Computed values

Q: What does DFT (r2SCAN) give for orthorhombic Ag3 Ni1 Y2 (space group Pmm2)?
A: The C_abs/V of a small sphere in water (400–700 nm) is 26 μm²/μm³ and the C_abs/V of a small sphere in water (700–1350 nm) is 5.1 μm²/μm³.

Task: estimate the DFT (r2SCAN) result for tetragonal Au1 Ca1 Ga2 Ir1 (space group P4/nmm).
Answer: mean Bader basin volume V_Bader of Ca 13.9 Å³, mean Bader basin volume V_Bader of Ir 27.5 Å³, mean Bader basin volume V_Bader of Au 24.7 Å³ and mean Bader basin volume V_Bader of Ga 15.2 Å³

Q: What does r2SCAN shifted to the HSE06 gap + SOC give for trigonal Bi1 Cl6 Cs1 Pb1 (space group P312)?
A: The photon energy hν at the 1 per micron onset of direct absorption is 3.67 eV, the theoretical excess of the optical onset over the energy gap is 0.12 eV, the photon energy hν at the 10 per micron onset of direct absorption is 3.85 eV, the direct-transition absorption coefficient α(589 nm) is 0.00 per μm and the ideal solar conversion efficiency of a 0.5 micron thick PV cell without phonon-assisted absorption is 0.7 %.

Task: estimate the DFT (r2SCAN) result for orthorhombic Co6 Ga1 Mn5 (space group Cmmm).
Answer: μ0M 1.70 T and spin polarisation P(EF) 84 %

When Au2 S1 (Pn-3m) is measured, the volume is 21.09 Å³/atom (diffraction).
Task: estimate the r2SCANh result for cubic Au2 S1 (space group Pn-3m).
Answer: V/N 24.5 Å³/atom

Task: estimate the r2SCAN+rVV10 result for NH4CaBr3 (space group Pnma).
Answer: mh* (∥ a) 0.94 m0, mh* along b 1.8 m0 and hole effective mass along the c axis 4.4 m0

Task: estimate the DFT (r2SCAN) result for tetragonal La2 Rh4 Sc1 Si3 (space group P-4m2).
Answer: 11 component of the elastic stiffness tensor in Voigt notation 203 GPa, 12 component of the elastic stiffness tensor in Voigt notation 111 GPa, 13 component of the elastic stiffness tensor in Voigt notation 108 GPa, 33 component of the elastic stiffness tensor in Voigt notation 182 GPa, 44 component of the elastic stiffness tensor in Voigt notation 48.3 GPa and 66 component of the elastic stiffness tensor in Voigt notation 71.7 GPa

Task: estimate the hybrid DFT (HSE06) result for orthorhombic Ag1 As1 O4 Sr1 (space group Imma).
Answer: theoretical VBM–CBM gap 3.06 eV

Q: What does DFT (r2SCAN) give for monoclinic Ag1 Cu2 In3 (space group P21/c)?
A: The theoretical VBM–CBM gap is 0.00 eV.

Q: What does r2SCAN+rVV10 give for monoclinic K3 Se6 Sn2 U1 (space group C2/m)?
A: The E(VB) − E(VB−1) in the spin channel of the valence-band maximum is 0.12 eV.

In the lab, V2O5 (Pmmn) shows a density of 3.357 g/cm³ (rhombic, 291 K) and a bulk modulus of 50 GPa.
Q: What does r2SCAN+rVV10 give for α-V2O5 (space group Pmmn)?
A: The shear modulus of elasticity is 39.8 GPa, the elastic modulus is 102 GPa, the Poisson's coefficient ν is 0.28, the mass density is 3.50 g/cm3, the bulk modulus B is 47.4 GPa and the elastic anisotropy (universal index) is 2.9.

Task: estimate the hybrid DFT (HSE06) result for C incorporated on the N site in a-AlNO (atomic ratio Al:N:O = 42.9:14.3:42.9) (remark: this method failed its lab check in oxides; a learned potential made the glass).
Answer: σ[ε(+2/+1)] over sites, level referenced to the VBM 0.47 eV, σ[ε(+1/0)] over sites, level referenced to the VBM 0.88 eV, σ[ε(0/-1)] over sites, level referenced to the VBM 0.23 eV, σ[ε(+2/0)] over sites, level referenced to the VBM 0.55 eV and σ[ε(+1/-1)] over sites, level referenced to the VBM 0.49 eV

Q: What does r2SCAN+U give for rhombohedral Ca1 Mn4 O8 (space group R-3m)?
A: The μ0M is 0.28 T and the spin polarisation P(EF) is 15 %.

Q: What does DFT (r2SCAN) give for monoclinic As1 Cd1 Ge1 P1 (space group Cc)?
A: The main component Vzz of the EFG tensor at As is -18.1 ×10²¹ V/m², the EFG asymmetry (As) is 0.72, the absolute value of the nuclear quadrupole coupling constant of arsenic is 136 MHz, the highest zero-field quadrupole resonance frequency of the As nuclei is 73.7 MHz, the main component Vzz of the EFG tensor at P is -6.85 ×10²¹ V/m² and the EFG asymmetry (P) is 0.83.

Q: What does hybrid DFT (HSE06) give for Au (space group Fm-3m) (+1.5% biaxial strain in the (111) plane)?
A: The density of electronic states g(E) within roughly 0.2 eV on either side of the Fermi level is 0.231 states/eV per atom, the average electron speed at the Fermi level is 16.62 10⁵ m/s and the mean in-plane normal stress in the tension-positive convention is 1.599 GPa.

Q: What does DFT (r2SCAN) give for Sc3Ni11Ge4 (space group P63/mmc)?
A: The nearest-neighbour Ni–Ge distance is 2.27 angstrom and the nearest-neighbour Sc–Ge distance is 2.73 angstrom.

Task: estimate the r2SCAN+rVV10 result for cubic Cl8 Na6 Tl1 (space group Fm-3m).
Answer: E(VB) − E(VB−1) in the spin channel of the valence-band maximum 2.07 eV

Task: estimate the r2SCAN shifted to the HSE06 gap result for cubic F6 Hg2 Mg2 O1 (space group Fd-3m).
Answer: static refractive index n(0) 1.73, ε∞ 3.00, real part of the complex refractive index at 589 nm 1.77, Abbe no. 26, photon energy hν at the 1 per micron onset of direct absorption 4.42 eV and theoretical excess of the optical onset over the energy gap 1.55 eV

Q: What does DFT (r2SCAN) give for orthorhombic Li5 Pu1 Se4 (space group Immm)?
A: The me* (DOS) is 12 m0, the conduction band effective density of states Nc at 300 K is 1.1e+21 cm⁻³, the gap to the next-higher conduction band in the same spin channel is 0.00 eV, the hole density-of-states effective mass is 26 m0, the VB effective density of states at 300 K is 3.4e+21 cm⁻³ and the E(VB) − E(VB−1) in the spin channel of the valence-band maximum is 0.03 eV.

Task: estimate the DFT (r2SCAN) result for Ca2Co5C4 (space group Fmmm).
Answer: L* (CIELAB colour) 75, a* coordinate in CIELAB color space -1, CIELAB yellow-blue coordinate b* 1 and C*ab 1

Task: estimate the r2SCAN+rVV10 result for lecontite (NH4NaSO4·2H2O).
Answer: electron mass parallel to the a-axis 0.54 m0, electron effective mass me* along the b direction 0.55 m0 and electron effective mass along the c axis 0.56 m0

Task: estimate the DFT (r2SCAN) result for orthorhombic Ca3 Pb1 Pd3 Tl2 (space group Amm2).
Answer: L* (CIELAB colour) 83, a* coordinate in CIELAB color space 1, CIELAB yellow-blue coordinate b* 9 and C*ab 9

Q: What does HSE06 + SOC give for 3R-MoSe2?
A: The intrinsic σ/τ at 900 K is 0.0022 ×10¹⁸ per Ω m s.

Q: What does r2SCAN+U give for orthorhombic Co1 O4 P1 (space group Cmcm)?
A: The main component Vzz of the EFG tensor at Co is 11.2 ×10²¹ V/m², the EFG asymmetry (Co) is 0.19, the absolute value of the nuclear quadrupole coupling constant of cobalt is 113 MHz, the highest zero-field quadrupole resonance frequency of the Co nuclei is 24.2 MHz, the main component Vzz of the EFG tensor at P is 0.40 ×10²¹ V/m² and the EFG asymmetry (P) is 0.36.

Task: estimate the DFT (PBEsol) result for Nb substituting for V (site 2 of 2) in YInV2O8 (space group I-4m2) (1 in 6).
Answer: theoretical maximum gap around the Fermi energy 2.612 eV and theoretical ε(lowest unoccupied) − ε(highest occupied) 2.612 eV

Task: estimate the SCAN+rVV10 result for Sr2SiF8 (space group C2/m).
Answer: formation enthalpy -3.93 eV per atom

Q: What does DFT (r2SCAN) give for rhombohedral Hf1 Mg2 Pd4 Sc1 (space group R-3m)?
A: The 11 component of the elastic stiffness tensor in Voigt notation is 178 GPa, the 12 component of the elastic stiffness tensor in Voigt notation is 99.8 GPa, the 13 component of the elastic stiffness tensor in Voigt notation is 90.3 GPa, the 33 component of the elastic stiffness tensor in Voigt notation is 186 GPa, the 44 component of the elastic stiffness tensor in Voigt notation is 30.5 GPa and the 14 component of the elastic stiffness tensor in Voigt notation is -9.9 GPa.

Q: What does r2SCAN with HSE06 band edges give for Zn incorporated on the Li sublattice in hexagonal H7 Li1 Mg2 Ru1 (space group P63/mmc)?
A: The E(+/-) - E_VBM is 3.73 eV and the E_CBM - E(+/-) is 0.81 eV.

Task: estimate the DFT (r2SCAN) result for Ta–Ti metallic glass (51 at.% Ta and 49 at.% Ti) (remark: a learned potential made the glass; some cells are partly ordered).
Answer: cv (harmonic, 500 K) 0.211 J/(g K) and cv (harmonic, 600 K) 0.213 J/(g K)

Task: estimate the DFT (PBEsol) result for kesterite Ag2ZnSiSe4 (remark: doubtful).
Answer: ε∞ (isotropic average) 8.795, average κL at 300 K 0.739 W/(m·K), lattice thermal conductivity κ⊥ (normal to c) at 300 K 0.778 W/(m·K), phonon thermal conductivity along the c-axis at 300 K 0.663 W/(m·K), average lattice thermal conductivity of the isotopically pure crystal at 300 K 0.744 W/(m·K) and polarization-averaged long-wavelength refractive index 2.966

Task: estimate the DFT (r2SCAN) result for rhombohedral Ca2 In4 La1 Sr1 (space group R-3m).
Answer: Sr 4d projected DOS at the Fermi level (states/eV per Sr atom) 0.28, Ca 3d projected DOS at the Fermi level (states/eV per Ca atom) 0.45, La 5d projected DOS at the Fermi level (states/eV per La atom) 0.74, La 4f projected DOS at the Fermi level (states/eV per La atom) 0.15, In 5s projected DOS at the Fermi level (states/eV per In atom) 0.041 and In 5p projected DOS at the Fermi level (states/eV per In atom) 0.54

Q: What does DFT (r2SCAN) give for monoclinic Cr1 N4 Tb2 (space group P21/m)?
A: The electron effective mass me* along the b direction is 1.0 m0, the effective electron mass at 3° to the c direction is 1.5 m0 and the conduction-band effective mass 3° off the bc-plane normal is 4.5 m0.